DFT results

PBE predicts that TiNbAlC (P63mc) has a volume of 14 Å3/atom. r2SCAN+U+rVV10 gives NiF2 (#164) (remark: the magnetic order is undecided) a largest atom-resolved magnetic moment of 1.75 μ_B, a μ0M of 0.68 T and an energy advantage of parallel spin alignment over the best alternative arrangement of -0.2 meV per magnetic atom. Measurements on NiF2 (rutile with small orthorhombic distortion below TN, P42/mnm) find an ordered moment of 1.96 μB (single crystal, for Ni, 10 K, high-energy nonresonant magnetic x-ray diffraction). PBE gives Ba3B2N4 (#12) a volume of 21 Å3/atom. Experimentally, Ba3B2N4 (P212121) has a volume of 19.25 Å³/atom (diffraction). r2SCAN predicts that BaMg2F6 (Fm-3m) has a volumetric mass density of 3.98 g/cc, an E_hull (compound itself excluded from the hull) of 33 meV per atom and a cohesive energy of 5.12 eV/atom. r2SCAN predicts that orthorhombic LuF3 (spin-restricted) has a volumetric mass density of 8.31 g/cc and a cohesive energy of 6.13 eV/atom. In the lab, LuF3 (Pnma) shows a density of 8.44 g/cm³. HSE06 predicts that BaHg2F6 (I4/mmm) has a calculated bandgap energy of 3.7 eV. WC predicts that Cs2HF (#123) (remark: doubtful: it includes the strain energy of another functional's geometry) has an enthalpy of mixing ΔH_mix from the Fm-3m end members CsF and CsH of 5.009 meV per atom. MS2 predicts that AlAs (-2% biaxial strain parallel to (111)) has an electron effective mass of 0.32 m_0. Measurements on unstrained AlAs (F-43m) find an electron mass of 0.71 m_e (low temperature).